DFT results

When FeBiSr₂O₆ (space group P2₁/c, no. 14) is calculated with r2SCAN+U, the average self-force constant of Sr is 107 N/m, the average self-force constant of Bi is 467 N/m, the average self-force constant of Fe is 209 N/m and the average self-force constant of O is 145 N/m. When ZrHf₂Sc₂ (space group Cmcm, no. 63) is calculated with DFT-r2SCAN, the theoretical band gap including spin-orbit coupling is 0.00 eV. We ran DFT-r2SCAN on Pd₉La₂Ca (space group R3̄m, no. 166) and found that its CIELAB lightness L* is 78, its a* value is 3, its b* coordinate in CIELAB colour space is 4 and its colour coordinate C* (CIELAB) is 5. When GaIn₃P₂Sb₂ (space group C2, no. 5) ((100)-plane biaxial strain: +3%, cell clamped out of plane) is calculated with MACE-MPA-0 (machine-learned potential), the strain energy is 17.10 meV atom⁻¹ and the mean in-plane stress σ∥ (positive = tensile) is 2.935 GPa. When CdCl2 (R-3m) is measured, the band gap is 6.4 eV (single crystal, near-normal-incidence reflectance). We ran G₀W₀@PBE on CdCl₂ (space group R3̄m, no. 166) (geometry from r2SCAN plus rVV10 nonlocal correlation) and found that its theoretical band gap is 5.54 eV. When bilayer NbOsS4 is calculated with r2SCAN+rVV10 (remark: this method failed a lab check: work of separation), the work of separation is 0.369 J/m^2. We ran DFT-r2SCAN on Zr₂Si₂TeS (space group P4mm, no. 99) and found that its main component Vzz of the EFG tensor at Si is -5.27 ×10²¹ V/m², its EFG asymmetry parameter η at the Si site is 0.01, its main component Vzz of the EFG tensor at Te is 5.31 ×10²¹ V/m², its EFG asymmetry parameter η at the Te site is 0.00, its main component Vzz of the EFG tensor at S is -4.81 ×10²¹ V/m² and its EFG asymmetry parameter η at the S site is 0.00. We ran DFT-HSE06 on Cu₂Eu₂SiGe (space group P6̄m2, no. 187) (remark: doubtful: it relaxed to a cell whose proportions differ from the given one's by over 8%; without LO-TO splitting) and found that its highest optical phonon frequency at Γ is 281 cm⁻¹. When Ge₂BiSbSe₅ (space group Cm, no. 8) (ε_[100] = -0.5%, uniaxial) is calculated with optB86b-vdW (remark: doubtful: the gap is so narrow that the bands may be crossed or inverted), the theoretical band gap is 0.12 eV. When C₁₆H₇CuN₉ (space group P1̄, no. 2) is calculated with r2SCAN+rVV10, the average Bader charge of Cu is 1.22 e, the average Bader charge of C is 0.59 e, the average Bader charge of N is -1.33 e and the average Bader charge of H is 0.18 e. Measurements on ZnS (phase not stated) find an electronic permittivity of 5.14 (298 K) and a refractive index of 2.356 (Ag-activated). Measurements on ZnS (wurtzite, P63mc) find a size of the birefringence of 0.004 (single crystal, at 1400 nm). We ran DFT-r2SCAN on ZnS (space group P6₃mc, no. 186) and found that its electronic dielectric constant is 5.43, its ionic part of the relative permittivity is 3.09, its refr. index is 2.33, its Δn is 0.002, its reflectance R (hν < Eg) is 0.159 and its electronic polarisability is 5.57 Å³ per formula unit. We ran DFT-PBEsol on ZnBe₃Se₄ (space group P4̄3m, no. 215) (at 10 GPa) (remark: without LO-TO splitting) and found that its highest optical phonon frequency at Γ is 624 cm⁻¹. When Zr₂Y₂O₆ClF (space group R3̄m, no. 166) is calculated with r2SCAN+rVV10, the formation energy from the elements is -3.77 eV/atom. When interstitial O in BaCO3 (space group Pmmn) is calculated with DD-RSH-CAM (remark: further charges may be stable), the (−/0) defect level above the top of the valence band is 3.74 eV, the (−/0) defect level below the bottom of the conduction band is 5.06 eV, the (2−/−) defect level above the top of the valence band is 3.87 eV and the (2−/−) defect level below the bottom of the conduction band is 4.92 eV. We ran r2SCAN+rVV10 on monoclinic MoO₂(101̄) deposited on rhombohedral LaAlO₃(0001) (remark: this method failed a lab check: work of separation) and found that its work of separation is 2.67 J/m^2. When the Co_{Bi} defect in Bi₂Cs₃Br₉ perovskite (growth conditions most conducive to defect formation) is calculated with r2SCAN+rVV10 with HSE06 band edges (remark: further charges may be stable), the defect formation energy E^f for a mid-gap Fermi level is 0.75 eV. When In₃Ir₂Sr₄ (space group C2/m, no. 12) is calculated with DFT-r2SCAN, the elastic constant C44 is 31.8 GPa, the elastic constant C55 is 14.1 GPa, the elastic constant C66 is 31.6 GPa, the elastic constant C15 is -1.7 GPa, the elastic constant C25 is -6.5 GPa and the elastic constant C35 is 4.0 GPa. We ran r2SCAN+rVV10 on PtLa₄N₂Te₂ (space group C2/m, no. 12) and found that its modulus of rigidity (G) is 28.7 GPa, its E is 74.2 GPa, its Poisson's ratio ν is 0.29, its crystal density is 7.20 g cm⁻³, its inverse volume compressibility is 59.0 GPa and its universal elastic anisotropy index is 0.19. We ran r2SCAN+SOC on mobile holes (h⁺) in BiSb₇Te₁₂ (space group C2/m, no. 12) (remark: The undoped crystal's own electrons and holes change the coefficient by 10 μV/K or more up to 10¹⁸ per cm³ at 300 K, up to 10¹⁹ at 600 K and up to 10²⁰ at 900 K, and the second set's often at heavier doping and lower temperature too. Those values hang on the gap, and on giving electrons and holes the same relaxation time. r2SCAN usually makes a gap too narrow. In the DFT code and without spin-orbit coupling, HSE06 gives these bands a gap of 0.48 eV) and found that its peak relaxation-time-normalized power factor at 300 K is 22 ×10¹⁰ W/(m K² s), its peak relaxation-time-normalized power factor at 600 K is 39 ×10¹⁰ W/(m K² s) and its peak relaxation-time-normalized power factor at 900 K is 49 ×10¹⁰ W/(m K² s). We ran r2SCAN+rVV10 on C16H26Cl4N2O8Pt (space group P-1) and found that its energy above the convex hull is 223 meV atom⁻¹, its energy of cohesion is 4.44 eV/atom, its crystal density is 2.17 g cm⁻³ and its DFT+SOC formation energy is -0.438 eV/atom. We ran DFT-r2SCAN on Zr4IrCu (space group Cmmm) and found that its hyperbolic bandwidth is 0.00 eV and its interband ε2 averaged over 800–2500 nm is 52. When AuNi₄Sc (space group F4̄3m, no. 216) (ε_[111] = +2.4%, uniaxial) is calculated with PET-MAD-S 1.6 (machine-learned potential), the lowest optical-branch frequency at the BZ center (negative for an imaginary mode) is 109.9 cm⁻¹. When ZnPt₆Rh₂ (space group P4₂/mnm, no. 136) is calculated with DFT-r2SCAN, the CIELAB lightness L* is 88, the a* value is -1, the b* coordinate in CIELAB colour space is 4 and the colour coordinate C* (CIELAB) is 4. When electrons in alpha-Sn (space group Fd-3m) is calculated with r2SCAN+SOC (remark: The undoped crystal's own electrons and holes change the coefficient by 10 μV/K or more up to 10¹⁹ per cm³ at 300 K, up to 10²⁰ at 600 K and up to 10²⁰ at 900 K, and the second set's often at heavier doping and lower temperature too. Those values hang on the overlap, and on giving electrons and holes the same relaxation time. r2SCAN can close a real gap. HSE06 gives these bands no gap), the maximum PF/τ at 600 K with a Seebeck coefficient of at least 100 μV/K in magnitude is 31 ×10¹⁰ W/(m K² s) and the maximum PF/τ at 900 K with a Seebeck coefficient of at least 100 μV/K in magnitude is 62 ×10¹⁰ W/(m K² s).